Ti2VO6 (Pnnm); PBEsol; volume per atom 10.6 Å³/atom
fcc strontium; rVV10; volume per atom 52.5 Å³/atom [experiment: volume 56.32 Å³/atom (diffraction)]
ScPdPt2 (P4/mmm, No. 123); r2SCAN; volume per atom 15.7 Å³/atom
Ti3Cu7 (C2/m, No. 12); EAM (force field); volume per atom 13.9 Å³/atom
ScSb5Se6Te3 (Cm, No. 8); HSE06+D3; volume per atom 28.3 Å³/atom
ZrIrAl2 (Cmcm, No. 63); r2SCAN; volume per atom 17.0 Å³/atom
CaV4O10 (Pmm2); r2SCAN+U; volume per atom 13.0 Å³/atom
CuCrTaO6 (P42nm, No. 102); r2SCAN+U; volume per atom 10.3 Å³/atom
In3Ga3Sb2P4 (Cm); LDA; volume per atom 24.9 Å³/atom
In3AlAsSb3 (Pm, No. 6); MACE-MPA-0 (machine-learned potential); volume per atom 32.8 Å³/atom
antimony(III) oxide (Sb2O3) (P21/c, No. 14), (010) plane strained biaxially by -2.4%; r2SCAN+D3(BJ) (remark: doubtful: it relaxed to a cell whose proportions differ from the given one's by over 8%); volume per atom 17.4 Å³/atom [experiment: unstrained Sb2O3 (Fd-3m): volume 17.34 Å³/atom (diffraction)]
tristrontium diantimonide (Sr3Sb2) (Pnma, No. 62); r2SCAN+rVV10; volume per atom 37.4 Å³/atom
Bi2Sn2O5 (P21/c); r2SCAN+rVV10; volume per atom 15.9 Å³/atom
Pb2CdSSe2 (I4mm, No. 107); PBEsol; volume per atom 25.6 Å³/atom
orthorhombic YFeO3 (Pnma); BEEF-vdW; volume per atom 11.6 Å³/atom [experiment: volume 11.19 Å³/atom (diffraction)]
Sc6Ni2Au (Immm); r2SCAN; volume per atom 19.5 Å³/atom
argon (Ar) (Pm-3n, No. 223), P = 1.5 GPa; r2SCAN+D3(BJ); volume per atom 31.0 Å³/atom
BaIn6Sn2 (P4/mmm, No. 123); PBEsol; volume per atom 28.6 Å³/atom
CoPtP (F-43m, No. 216); r2SCAN; volume per atom 13.5 Å³/atom
Ba2Sr2P2O (I4/mmm, No. 139), (001) plane strained biaxially by -1%; HSE06; volume per atom 27.9 Å³/atom
TaNb2Te6 (C2/m, No. 12); r2SCAN+rVV10; volume per atom 26.6 Å³/atom
ordered Zr0.75Ti0.25Se2 (Cmmm, No. 65), +1.5% uniaxial deformation along [010]; SOGGA; volume per atom 24.9 Å³/atom
LiKSTe4 (I-4, No. 82); PBEsol (remark: doubtful: it relaxed to a cell whose proportions differ from the given one's by over 8%); volume per atom 34.0 Å³/atom
tachyhydrite (CaMg2Cl6·12H2O); r2SCAN+rVV10; volume per atom 11.0 Å³/atom [experiment: volume 11.41 Å³/atom (diffraction)]